Calculated properties

monoclinic YTaO<sub>4</sub>(001)/hexagonal WS<sub>2</sub>(0001) interface
functional: r2SCAN+rVV10
work of interfacial separation: 0.323 J m-2
shortest distance across the interface: 2.90 Å
interfacial dipole shift: 0.0893 eV

Zn<sub>3</sub>Pt<sub>2</sub>Sr<sub>4</sub> in C2/m
functional: r2SCAN
electronic density of states N(E<sub>F</sub>) with SO coupling: 0.52 per eV per atom

ZnCdTe<sub>2</sub> in P-4m2, Zn(2p) photoemission peak, reference: zinc, in space group 194
functional: r2SCAN
binding energy below the valence band edge: 1021.59 eV
chemical shift of the core level: -0.21 eV
core-level binding energy shift due to initial-state effects: -1.12 eV
core-hole screening contribution to the binding energy shift: 0.92 eV

Zn<sub>3</sub>Pt<sub>4</sub>MgSr<sub>2</sub> in P-4m2
functional: r2SCAN
electronic density of states N(E<sub>F</sub>) with SO coupling: 0.28 per eV per atom

Zn<sub>2</sub>TeSe in R3m
functional: r2SCAN
BTE-calculated LTC along the a axis at room temperature using r2SCAN: 11.47 W/(m K)
b-axis lattice thermal conductivity at room temperature from the Boltzmann transport equation with r2SCAN: 11.47 W/(m K)
c-axis phonon thermal conductivity κ<sub>ph</sub> at room temperature (Boltzmann transport equation, r²SCAN meta-GGA): 10.92 W/(m K)
MFP below which phonons contribute 50% of κ<sub>lat</sub> at room temperature (r²SCAN, BTE): 98.4 nm
direction-averaged phonon thermal conductivity of the isotopically pure crystal at room temperature from the Boltzmann transport equation with r2SCAN: 11.79 W/(m K)
relative weight of four-phonon processes in the scattering of heat-conducting phonons at room temperature (r2SCAN Boltzmann transport): 15.9 %

RhSrAs in P2<sub>1</sub>3
functional: PBEsol
volume per atom: 23 A^3/atom

Be<sub>2</sub>Hf in P6/mmm
functional: r2SCAN
lightness (L*): 79
a* (CIELAB colour): 0.00
b* value: 19
chroma (C*<sub>ab</sub>): 19

SnBaLi<sub>2</sub>O<sub>4</sub> in I-42m
functional: rigid-ion Morse (force field)
compression modulus: 69 GPa

orthorhombic tridymite (SiO<sub>2</sub>) in C222<sub>1</sub>, +1% biaxial strain parallel to (001), zero out-of-plane strain
functional: HSE06
calculated min. direct gap: 7.353 eV
experiment: unstrained SiO2 (P42/mnm): optical gap 8.75 eV (single crystal, 290 K, optical absorption threshold)

Pb<sub>6</sub>PoSe<sub>5</sub> in C2/m
functional: r2SCAN+rVV10
energy above the ground-state hull: 19 meV/atom
E<sub>coh</sub>: 3.48 eV/atom
density ρ: 8.48 g/cm³
spin-orbit-corrected formation energy per atom: -0.485 eV/atom

Zr3SbS8 in R-3m
functional: r2SCAN+rVV10
luminous transmittance of a 10 nm thick film: 46 %
spectral extent of optical hyperbolicity: 0.34 eV
avg. Im ε<sub>inter</sub> for λ from 800 to 2500 nm: 0.80

AuLaO<sub>2</sub> in R-3m, wavelength: 193
functional: HSE06 with independent particles
absorption coefficient α at λ = 193 nm from the HSE06 band structure: 39.54 per μm
HSE06 high-frequency dielectric constant in the independent-particle approximation: 4.37
Abbe number from the HSE06 band structure: 17.9

Nb<sub>2</sub>TiZrCa<sub>4</sub>O<sub>12</sub> in P-1
functional: r2SCAN
density ρ: 4.62 g/cm³
energy above the convex hull of competing phases: 35 meV/atom
E<sub>coh</sub>: 6.57 eV/atom
Fermi-level density of states: 0.20 per eV per atom

ZrAgKS<sub>3</sub> in P2<sub>1</sub>/m
functional: r2SCAN
conduction-band effective mass along b: 0.49 m_e
electron effective mass at 2° from the normal to the bc plane: 1.5 m_e
electron mass 2° off the c-axis: 4.5 m_e

Pd<sub>2</sub>Ti<sub>4</sub>N in Fd-3m
functional: r2SCAN
Ti–N nearest-neighbor distance: 2.15 Å
Ti–Pd nearest-neighbor distance: 2.56 Å

Y5Co4 in C2/m
functional: r2SCAN
compression modulus: 60 GPa

HgSiSe2 in I4/mcm
functional: r2SCAN+rVV10
formation enthalpy: -0.3 eV/atom

EuCo2P2 in I4/mmm
functional: r2SCAN
volume per atom: 15 A^3/atom

AlRuCoMn in F-43m
functional: r2SCAN
⟨V<sub>Bader</sub>⟩(Mn): 10.3 Å³
⟨V<sub>Bader</sub>⟩(Co): 13.9 Å³
⟨V<sub>Bader</sub>⟩(Ru): 20.6 Å³
⟨V<sub>Bader</sub>⟩(Al): 5.6 Å³

Pu<sub>2</sub>AgCsS<sub>4</sub> in Cmcm
functional: r2SCAN+rVV10
hole eff. mass (b direction): 0.54 m_e
m<sub>h</sub>* (∥ c): 0.69 m_e
effective hole mass parallel to a: 0.82 m_e

GaAg<sub>4</sub>Mg<sub>3</sub> in I4/mmm
functional: r2SCAN
reflectance trough wavelength: 690 nm
minimum reflectance of the dip: 61 %

AlTi<sub>3</sub>B in Pm-3m
functional: PBEsol
density of states within about 0.2 eV of the Fermi energy: 0.592 states/eV per atom

Cr<sub>8</sub>Fe<sub>3</sub>MgO<sub>16</sub> in P-4m2
functional: r2SCAN+U shifted to the HSE06 gap
calculated excess of the optical onset over the energy gap: 0.08 eV
direct absorption onset at α = 10 μm⁻¹: 4.37 eV
direct optical absorption coefficient α at λ = 589 nm: 0.00 per μm
η<sub>max</sub> of an ideal 0.5 μm thick solar cell (direct transitions only): 6.7 %

Zr<sub>8</sub>ON<sub>2</sub> in C2/m, neutral vacancy on the O sublattice, in the oxygen-rich limit
functional: r2SCAN
defect formation energy (no ionic relaxation): 6.56 eV
change in net magnetic moment: 0.0 Bohr magnetons